First-principles data

crystal; symmetry; system; lab value; method; remark; result
kappa-phase Hf9Mo4Co; -; -; -; r2SCAN; -; formation energy -0.15 eV/atom
C15 LaRh2; #227; -; -; vdW-DF2; -; net magnetic moment 0.00 μB/atom
Pd2AgGe4; R-3m; -; -; r2SCAN; -; states at the Fermi level 0.39 per eV per atom
BaLaNSe; Pca21; -; -; HSE06; -; computed smallest direct gap 2.184 eV
Tb2SiO4Se; #57; -; volume = 14.25 Å³/atom (153 K, diffraction); r2SCAN; -; volume 14.2 Å³/atom
InSnSb2; #65; -; -; HISS; -; lowest optical phonon at the zone centre (negative if imaginary) -148.3 cm⁻¹
Ag with Ni in solid solution (900 K); -; -; -; r2SCAN; -; "free energy of segregation to grain boundaries -0.265 eV; segregation energy at the deepest site -0.306 eV; volume added per dissolved atom -7.26 Å³"
Cu2InGaS4; I-42m; -; -; PBEsol; -; "elastic constant C33 105.3 GPa; elastic constant C44 42.63 GPa; Poisson's ratio (Hill average) 0.331; longitudinal speed of sound in a polycrystal 5.131 km/s; transverse speed of sound in a polycrystal 2.578 km/s; elastic Debye temperature 320.0 K"
Mg2Pd; I4/mcm; (101) surface, 4.2 Å film; -; PBEsol; doubtful; density of states within about 0.2 eV of the Fermi level 0.450 states/eV per atom
K3Mo2Cl9; #176; -; -; r2SCAN+U+rVV10; elastically unstable; density 2.81 g/cm³
SrPtGe3; I4mm; -; band gap = 0 eV (BaNiSn3 type, a metal, no gap); HSE06; -; computed band gap 0.00 eV
SrYAuS3; #11; -; -; r2SCAN shifted to the HSE06 gap; -; "refractive index at long wavelengths 2.58; electronic permittivity 6.65; refractive index at 589 nm 2.79; birefringence at long wavelengths 0.170; birefringence at 589 nm 0.275; onset of direct absorption at 1 per μm 0.90 eV"
CaLaNS; #160; -; -; r2SCAN; -; "largest longitudinal e 1.41 C/m²; largest longitudinal d 20.5 pC/N; largest shear d 38.6 pC/N; size of hydrostatic d 4.5 pC/N; largest longitudinal g 84.0 mV m/N; largest thickness coupling k2 7.1 %"
ScPtAu2; #119; -; -; r2SCAN; -; "nearest neighbours (Pt–Au) 2.85 Å; nearest neighbours (Sc–Au) 2.85 Å"
alpha-BaZrF6; -; negative charge carriers (e⁻); -; r2SCAN+SOC; The electrons are so heavy that they may hop rather than move in bands, which the calculation assumes; "Seebeck coefficient at 600 K (doping 1e+18 per cm³) -787 μV/K; Seebeck coefficient at 600 K (doping 1e+19 per cm³) -589 μV/K; Seebeck coefficient at 600 K (doping 1e+20 per cm³) -390 μV/K; Seebeck coefficient at 600 K (doping 1e+21 per cm³) -195 μV/K"
Tl2Cr2TaSe6; #12; -; -; HSE06; -; computed band gap 0.29 eV
Cd2BeBr6; #15; -; -; r2SCAN+rVV10; -; "electrons per atom (filled shells, Cd 4d) 10; band centre from the valence band top (filled shells, Cd 4d) -7.17 eV; electrons per atom (filled shells, Br 4p) 5.5; band centre from the valence band top (filled shells, Br 4p) -1.50 eV"
Sc2TiInC; #123; -; -; r2SCAN; -; "field gradient Vzz (Sc) -9.09 ×10²¹ V/m²; field gradient's asymmetry (Sc) 0.14; quadrupole coupling size (Sc) 48.4 MHz; highest NQR line (Sc) 10.3 MHz; field gradient Vzz (Ti) -14.0 ×10²¹ V/m²; field gradient's asymmetry (Ti) 0.02"
SrRhO3; #63; -; -; HSE06; -; computed gap of one spin 3.09 eV
InGaAs2(100) [zincblende (110)] deposited on Ca2Nb2O7(110); -; -; -; r2SCAN+rVV10; -; "work of separation 0.40 J/m²; shortest distance across 1.93 Å; interface dipole 1.53 eV"
Ta3In; #123; -; -; HSE06; -; volume 18.7 Å³/atom
InSI; #59; -; -; r2SCAN+rVV10; -; "hole mass (along a) 0.24 m_e; hole mass (along c) 1.3 m_e; hole mass (along b) 4.5 m_e"
K3Nb2AsSe11; #9; structure from r2SCAN with the rVV10 vdW correction; -; HISS; -; computed band gap 2.24 eV
melt-quenched amorphous Si0.716C0.135N0.149:H (26 at.% H, density 2.254 g/cm³); -; -; -; r2SCAN+rVV10; "a learned potential made the glass; the alloy has partly unmixed; this method failed its lab check; its conductivities tend to be low"; Allen-Feldman thermal conductivity (600 K) 0.738 W/(m K)